Q: What does DFT-r2SCAN give for CdMn2O4 (I41/amd) (face: (1 0 1))?
A: The γ_(101) for the most stable termination is 1.12 J/m^2.

Task: estimate the HSE06 + spin-orbit coupling result for electrons in Ti3SnO8 (Immm).
Answer: absolute Seebeck coefficient S(T = 600 K) at doping level N = 1e+18 cm⁻³ -660 μV K⁻¹, absolute Seebeck coefficient S(T = 600 K) at doping level N = 1e+19 cm⁻³ -463 μV K⁻¹, absolute Seebeck coefficient S(T = 600 K) at doping level N = 1e+20 cm⁻³ -274 μV K⁻¹ and absolute Seebeck coefficient S(T = 600 K) at doping level N = 1e+21 cm⁻³ -127 μV K⁻¹

Q: What does DFT-r2SCAN give for Y3Pd12Bi (No. 123)?
A: The ε_2 at 3 eV excluding the intraband (Drude) term is 20 and the ε_2 at 5 eV excluding the intraband (Drude) term is 9.0.

Q: What does DFT-PBEsol give for NbIr2 (No. 139)?
A: The near-Fermi-level density of states (DOS, window half-width ≈ 0.2 eV) is 1.341 states/eV per atom and the ⟨v_F⟩ is 3.037 10⁵ m/s.

Q: What does LAK give for Y6NiSiGe (No. 174) (remark: doubtful: it includes the strain energy of another functional's geometry)?
A: The formation enthalpy is -0.42 eV per atom.

Task: estimate the rVV10 result for C3H9ClSn (No. 11) (at a pressure of 2 GPa).
Answer: mean atomic volume 10.0 Å³/atom

Task: estimate the r2SCAN+rVV10 result for a hexagonal Dy(10-10)/orthorhombic GeSe(100) stack, coincidence cell 3 (remark: this method failed a lab check: work of separation).
Answer: W_sep 2.29 J/m^2

Q: What does r2SCAN+rVV10 give for Rb3Pa2Se5Cl2 (No. 139)?
A: The calculated band-gap energy (incl. SOC) is 0.00 eV.

Q: What does r2SCAN+U give for Co2GaF7 (No. 20)?
A: The formation enthalpy is -2.55 eV per atom.

Task: estimate the DFT-r2SCAN result for V2WCr (No. 71).
Answer: K_0 245 GPa

Q: What does DFT (LDA) give for the neutral Ge self-interstitial in Si3CGe2 (No. 156) (24-site supercell) (remark: doubtful: the cells may differ in a second way, such as a distortion that only some of them made, so their differences needn't come from the stated change)?
A: The near-Fermi-level density of states (DOS, window half-width ≈ 0.4 eV) is 0.255 states/eV per atom.

Q: What does DFT-r2SCAN give for Zr2CO (No. 123)?
A: The near-Fermi-level density of states (DOS, window half-width ≈ 0.2 eV) is 0.356 states/eV per atom and the ⟨v_F⟩ is 7.599 10⁵ m/s.

Q: What does r2SCAN + spin-orbit coupling give for hole carriers in Ba2CaIn2As4 (No. 12) (remark: The undoped crystal's own electrons and holes change the coefficient by 10 μV/K or more up to 10¹⁹ per cm³ at 600 K and up to 10¹⁹ at 900 K, and the second set's often at heavier doping and lower temperature too. Those values, of which some even have their sign reversed, hang on the gap, and on giving electrons and holes the same relaxation time. r2SCAN usually makes a gap too narrow. HSE06 gives these bands a gap of 0.76 eV)?
A: The absolute Seebeck coefficient S(T = 600 K) at doping level N = 1e+18 cm⁻³ is 191 μV K⁻¹, the absolute Seebeck coefficient S(T = 600 K) at doping level N = 1e+19 cm⁻³ is 443 μV K⁻¹, the absolute Seebeck coefficient S(T = 600 K) at doping level N = 1e+20 cm⁻³ is 260 μV K⁻¹ and the absolute Seebeck coefficient S(T = 600 K) at doping level N = 1e+21 cm⁻³ is 84 μV K⁻¹.

Q: What does DFT-HSE06 give for Fe on Cu's site in Cu2CdGeSeS3 (Cm)?
A: The (+/0) CTL above the VBM is 1.34 eV and the donor ionization energy (+/0) is 0.07 eV.

Q: What does DFT-r2SCAN give for the (100) facet of ordered CdGeAs0.5P1.5 (No. 5) (terminated by half a layer of AsP over CdGe)?
A: The average surface formation energy is 0.76 J/m^2 and the isotropic part of the mean tensile surface stress is 1.3 N/m.

Q: What does rev-vdW-DF2 give for PdTeO3 (No. 11) (under biaxial strain of +2% in the (001) plane, other dimensions fixed)?
A: The 50th-percentile optical transition energy is 4.340 eV, the ΔE vs. the undeformed cell is 2.635 meV per atom and the mean in-plane stress (negative in compression) is 1.635 GPa.

Q: What does r2SCAN and HSE06 give for Mg2In3TiS8 (R-3m)?
A: The high-frequency relative permittivity is 5.72, the lattice contribution to the static dielectric constant is 6.13, the refractive index n is 2.39, the Δn is 0.081, the sub-bandgap reflectance is 0.168 and the optical polarizability is 44.8 Å³ per formula unit.

Task: estimate the DFT-HSE06 result for the Si self-interstitial in orthorhombic magnesium silicon nitride.
Answer: (2+/+) CTL above the VBM 3.23 eV, (2+/+) CTL below the CBM 2.30 eV, (+/0) CTL above the VBM 3.29 eV and donor ionization energy (+/0) 2.24 eV

Task: estimate the rSCAN result for C15 ZrMo2.
Answer: near-Fermi-level density of states (DOS, window half-width ≈ 0.4 eV) 0.564 states/eV per atom

Task: estimate the DFT-r2SCAN result for ScMgSi (Pnma).
Answer: magnetization M 0.10 μB per atom

Task: estimate the PET-MAD-S 1.6 (machine-learned potential) result for Ca3AuN (Pm-3m) (-1.2% uniaxial strain along [001]).
Answer: mean atomic volume 22.0 Å³/atom
As measured, unstrained Ca3AuN (Pm-3m) has a volume of 22.42 Å³/atom (diffraction).

Q: What does DFT-r2SCAN give for MgPd7Sb2As2 (I4/mmm)?
A: The average QTAIM charge of Mg is 1.62 e, the average QTAIM charge of Pd is -0.40 e, the average QTAIM charge of Sb is 0.41 e and the average QTAIM charge of As is 0.16 e.

Task: estimate the DFT-r2SCAN result for Ca8In3 (P-1).
Answer: μ_0M 0.020 T and spin polarisation at the Fermi level 42 %

Task: estimate the DFT-r2SCAN result for ordered SrIn0.5Ga1.5 (No. 69).
Answer: zz component of the In electric-field-gradient tensor in its principal axis system 4.99 ×10²¹ V/m², asymmetry parameter of the electric field gradient at In 0.01, absolute value of eQV_zz/h at the indium nucleus 93.2 MHz and highest NQR transition frequency for In 15.5 MHz

Task: estimate the r2SCAN+U result for RaGdCuO2(BO3) (No. 100).
Answer: magnetization M 0.00 μB per atom

Task: estimate the a thermal average over PBEsol's bands (fitted to HSE06's, with spin-orbit coupling) result for chalcopyrite lithium gallium ditelluride.
Answer: electron conductivity effective mass (HSE06) 0.843 m₀

Task: estimate the r2SCAN+rVV10 result for C23H32N4 (No. 1).
Answer: energy offset between the first and second valence bands 0.07 eV

Q: What does r2SCAN+rVV10 give for MnTeS (R-3m)?
A: The calculated band gap is 0.00 eV.

Task: estimate the r2SCAN+U+rVV10 result for Cr3SeI7 (No. 156).
Answer: Cr 3d PDOS per atom integrated over occupied states 4.7, Cr 3d-band center vs. VBM (occupied states) -2.51 eV, Se 4p PDOS per atom integrated over occupied states 4.5, Se 4p-band center vs. VBM (occupied states) -2.28 eV, I 5p PDOS per atom integrated over occupied states 5.3 and I 5p-band center vs. VBM (occupied states) -2.27 eV

Task: estimate the DFT-r2SCAN result for CaIrSiN (P4/nmm) (remark: metallic, and in good metals electrons carry most of the heat).
Answer: bulk modulus divided by modulus of rigidity 2.02, longitudinal sound velocity 5.70 km/s, transverse wave speed c_T 3.11 km/s, Debye-averaged speed of sound 3.47 km/s, Debye temperature T_D 411 K and minimal lattice thermal conductivity (k_min) 1.1 W/m·K

Task: estimate the DFT-r2SCAN result for Hf3Pd7 (No. 12).
Answer: Hf 5d PDOS per atom integrated over occupied states 2.8, band center ε_5d − E_F of occupied Hf states -3.52 eV, Pd 4d PDOS per atom integrated over occupied states 9.2 and band center ε_4d − E_F of occupied Pd states -3.97 eV

Task: estimate the DFT-r2SCAN result for Mg3Bi (No. 139).
Answer: density of states at the Fermi level with spin-orbit coupling 0.37 per eV per atom